Q: What does r²SCAN+rVV10 give for CsAuTe3 (space group C2/c)?
A: The effective mass of electrons is 0.54 m_0.

Task: estimate the r²SCAN result for SnGaBO4 (space group Pnma).
Answer: volume 12.1 Å³/atom

Task: estimate the r²SCAN result for BaLa5S8 (space group I-4).
Answer: interband ε2 at 0.5 eV 2.9, interband ε2 at 0.75 eV 2.6, interband ε2 at 1 eV 2.5, interband ε2 at 1.25 eV 1.4, interband ε2 at 1.5 eV 1.7 and interband ε2 at 2 eV 0.84

Q: What does r²SCAN give for substitutional S (S_C) in diamond (carbon)?
A: The (2+/+) level relative to the valence band maximum is 1.88 eV, the (+/0) level relative to the valence band maximum is 3.28 eV and the (0/-) level relative to the valence band maximum is 4.43 eV.

Task: estimate the r²SCAN+rVV10 result for P63/mmc AuSn(0001) on C2/c GdNbO4(010) (remark: this method failed a lab check: work of separation).
Answer: interfacial work of separation 0.29 J m⁻²

Q: What does r²SCAN give for LaPdPtGe2 (space group P4/nmm)?
A: The 5d-projected local density of states at the Fermi level per eV per lanthanum atom is 0.67, the 4f-projected local density of states at the Fermi level per eV per lanthanum atom is 0.095, the 4d-projected local density of states at the Fermi level per eV per palladium atom is 0.35, the 5d-projected local density of states at the Fermi level per eV per platinum atom is 0.26, the 4s-projected local density of states at the Fermi level per eV per germanium atom is 0.064 and the 4p-projected local density of states at the Fermi level per eV per germanium atom is 0.42.

Q: What does HSE give for B4 zinc oxide (under biaxial strain of -1.2% in the (10-10) plane) (remark: without LO-TO splitting)?
A: The highest phonon wavenumber at q = 0 (without LO–TO splitting) is 554 cm^-1.
Measurements on unstrained ZnO (P63mc) find a highest zone-centre phonon of 551.7 cm⁻¹ (single crystal, 10 K, inelastic neutron scattering).

Q: What does r²SCAN+rVV10 give for amorphous silicon calcium aluminum oxynitride (Si0.58Ca0.37Al0.05O0.737N0.579) (remark: a learned potential made the glass; this method failed its lab check; its conductivities tend to be low)?
A: The κAF(100 K) is 0.451 W m-1 K-1, the κAF(150 K) is 0.636 W m-1 K-1, the κAF(200 K) is 0.761 W m-1 K-1, the κAF(250 K) is 0.849 W m-1 K-1, the κAF(400 K) is 0.999 W m-1 K-1 and the κAF(500 K) is 1.05 W m-1 K-1.

Q: What does r²SCAN+rVV10 give for Al5Sb3Te3 (space group Pmm2) (at T = 300 K)?
A: The frequency at which the normalised accumulated lattice thermal conductivity reaches 50% is 49 cm^-1 and the frequency at which the normalised accumulated lattice thermal conductivity reaches 90% is 94 cm^-1.

Q: What does r²SCAN+rVV10 with HSE06 band edges give for a Bi vacancy defect (Vac_Bi) in BiIn2GaS6 (space group P2_1/m)?
A: The (-/3-) level relative to the valence band maximum is 1.44 eV and the (-/3-) level's depth below the conduction band minimum is 1.28 eV.

Q: What does r²SCAN give for a (100) slab of Hf2Nb3TiC6 (space group C2/m) (4.8 Å thick film)?
A: The workfunction is 3.55 eV.

Task: estimate the r²SCAN+rVV10 result for KIn2Sn2Br7 (space group Imm2).
Answer: E(VB) − E(VB−1) 0.16 eV

Task: estimate the HSE result for NaGdTiO4 (space group P4/nmm).
Answer: optical dielectric constant 3.92, n 1.98, linear birefringence 0.066, normal-incidence reflectance below the band gap 0.108 and electronic polarizability 10.3 Å³ per formula unit

Task: estimate the r²SCAN result for HfNiP (space group Pnma).
Answer: elastic constant C11 320 GPa, elastic constant C12 146 GPa, elastic constant C13 129 GPa, elastic constant C22 331 GPa, elastic constant C23 158 GPa and elastic constant C33 304 GPa

Task: estimate the r²SCAN result for La2Pd2Ag3 (space group C2/m).
Answer: magnitude of CQ(Pd) 232 MHz and highest nuclear quadrupole resonance frequency of palladium 64.7 MHz

Task: estimate the HSE06+D3(BJ) result for NbWMoS6 (space group P3m1) (+1.5% uniaxial strain parallel to [11-20]).
Answer: calculated band-gap energy 0.00 eV